First-principles data

compound	symmetry	case	expt.	method	remark	result
InGa2BP4	No. 160	+1% equibiaxial strain in (0001), other strain components zero	-	vdW-DF-cx	doubtful: the gap is so narrow that the bands may be crossed or inverted	calculated direct gap Eg,dir 0.138 eV
TiTe2	No. 166	-	-	r²SCAN+rVV10	-	interband imaginary permittivity ε″ at 3 eV 11; interband imaginary permittivity ε″ at 5 eV 7.0
SrLuF5	No. 71	-	-	DFT-PBEsol	-	conduction-band effective mass 0.60 m₀
TaS2	No. 42	orthorhombic Fmm2 starting geometry	-	LDA+SOC	-	calculated band gap Eg 0.00 eV
MgHg3S2Te2	R3m	-1% biaxial strain in the (0001) plane	-	MACE-MPA-0 (machine-learned potential)	-	frequency of the lowest Γ-point optical mode (negative values denote imaginary frequencies) 20.20 1/cm
BaMnP	No. 129	-	-	r²SCAN+rVV10	-	elastic stiffness constant C11 91.3 GPa; elastic stiffness constant C12 9.7 GPa; elastic stiffness constant C13 16.2 GPa; elastic stiffness constant C33 45.1 GPa; elastic stiffness constant C44 11.2 GPa; elastic stiffness constant C66 30.8 GPa
C24H22Na2O12P4	P-1	(001) surface, ending in Na over O, from the bulk band edges	-	r²SCAN+rVV10	-	E_vac − E_CBM 1.99 eV
HfO2	Fm-3m	on the lattice of NpO2	unstrained HfO2 (P21/c): shear modulus 109.2 GPa (powder, sonic resonance at room temperature); unstrained HfO2 (monoclinic, P21/c): Young's modulus 240 GPa (298 K); unstrained HfO2 (phase not stated): Poisson's ratio 0.25 (bulk value)	PET-OMat-S (machine-learned potential)	-	G_VRH 52.76 GPa; Young's modulus (Voigt–Reuss–Hill average) 132.2 GPa; stiffness matrix element C11 334.8 GPa; stiffness matrix element C12 -33.42 GPa; stiffness matrix element C44 14.61 GPa; Poisson's ratio (Voigt–Reuss–Hill average) 0.253
SrY2S4	No. 62	N-for-S substitution, 4c site at fractional coordinates (0.48, 0.25, 0.28), growth optimized for forming this defect	-	r²SCAN with HSE06 band edges	-	ΔEf(q = +3) with the Fermi energy at the VBM 0.89 eV; ΔEf(q = +2) with the Fermi energy at the VBM 1.14 eV; ΔEf(q = -1) with the Fermi energy at the VBM 2.93 eV
GeSi2As3	No. 12	-	-	r²SCAN+rVV10 and r²SCAN	-	strongest IR peak position 365 1/cm; IIR of the strongest band 191 km/mol; total intensity of the IR-active modes 516 km/mol; frequency of the highest polar LO mode 504 1/cm
BaZrSiO5	No. 15	neutral missing O atom (site 2 of 3), pure-element reservoirs, 32-atom supercell	-	DFT-HSE06	-	formation energy E_f 6.27 eV
MgAl2Se4	No. 166	600 K	-	r²SCAN+rVV10	-	median group velocity vg of the heat carriers in the most thermally resistive direction 1.7 km s⁻¹; median lifetime of heat-carrying phonons along the direction of lowest thermal conductivity 49 ps
Lu2CdS4	Fd-3m	-	-	DFT-r2SCAN	-	electron DOS effective mass 0.26 m₀; conduction-band effective DOS at 300 K 3.3e+18 cm⁻³; energy of the next conduction band above the lowest one 1.16 eV; hole eff. mass 0.96 m₀; DOS effective mass m*_DOS (holes) 2.4 m₀; NV (300 K) 9.2e+19 cm⁻³
Y2Te4O11	No. 15	electrons	-	HSE06 + spin-orbit coupling	-	S (900 K, doping 1e+18 cm⁻³) -780 μV K⁻¹; S (900 K, doping 1e+19 cm⁻³) -582 μV K⁻¹; S (900 K, doping 1e+20 cm⁻³) -384 μV K⁻¹; S (900 K, doping 1e+21 cm⁻³) -187 μV K⁻¹
Sb2SeS2	Pnma	-	-	r²SCAN + spin-orbit coupling	The undoped crystal's own electrons and holes change the coefficient by 10 μV/K or more up to 10¹⁸ per cm³ at 600 K and up to 10¹⁹ at 900 K, and the second set's often at heavier doping and lower temperature too. Those values, of which some even have their sign reversed, hang on the gap, and on giving electrons and holes the same relaxation time. r2SCAN usually makes a gap too narrow. HSE06 gives these bands a gap of 0.73 eV	c-axis electrical conductivity per relaxation time σ/τ of the undoped material at 300 K 3.8e-05 ×10¹⁸ per Ω m s; c-axis electrical conductivity per relaxation time σ/τ of the undoped material at 600 K 0.016 ×10¹⁸ per Ω m s; c-axis electrical conductivity per relaxation time σ/τ of the undoped material at 900 K 0.13 ×10¹⁸ per Ω m s
ScInAl2N4	No. 10	at 4 GPa	-	WC	-	volume per atom 9.9 Å³ per atom
K2YO6I	Fm-3m	-	-	DFT-PBEsol	without LO-TO splitting	highest phonon wavenumber at q = 0 (without LO–TO splitting) 780 1/cm
K3AuSe13	P2/c	-	-	r²SCAN+rVV10 shifted to the HSE06 gap	-	calculated onset energy in excess of the band gap Eg 0.12 eV; direct absorption onset at α = 10 μm⁻¹ 1.96 eV; optical absorption coefficient for vertical transitions at a wavelength of 589 nm 22 per μm; theoretical maximum power conversion efficiency of a 0.5 μm thick solar cell from direct absorption 28.3 %
KBaGeNbO6	No. 216	-	-	DFT-r2SCAN	-	modulus of rigidity (G) 119 GPa; Young's modulus E 294 GPa
Ca2Pd3PtGa4	No. 115	-	-	DFT-r2SCAN	-	Ga 4p orbital occupancy per atom 2.3; occupied Ga 4p band center relative to the Fermi level -3.10 eV
Tb4N2Se3	No. 12	-	-	DFT-r2SCAN	-	first moment of the normalized terbium partial phonon density of states 124 1/cm; first moment of the normalized nitrogen partial phonon density of states 472 1/cm; first moment of the normalized selenium partial phonon density of states 139 1/cm
Ag2HgSiTe4	No. 121	-	-	r²SCAN+rVV10	-	calculated Eg^dir 0.23 eV
β-AlIn0.5Ga0.5O3/β-Al0.5Ga1.5O3 on β-AlIn0.25Ga0.75O3(−201)	-	-	-	a dielectric-dependent hybrid + spin-orbit coupling	-	conduction band offset ΔEc (positive if lower in β-AlIn0.5Ga0.5O3) 0.083 eV; calculated band gap of β-AlIn0.5Ga0.5O3 5.122 eV; calculated band gap of β-Al0.5Ga1.5O3 5.459 eV
BaYAlSe4	No. 11	-	-	r²SCAN+rVV10	-	electric field gradient Vzz at Al 0.66 ×10²¹ V/m²; η of the EFG at Al 0.51; Al quadrupolar coupling magnitude 2.35 MHz; frequency of the uppermost Al NQR line 0.675 MHz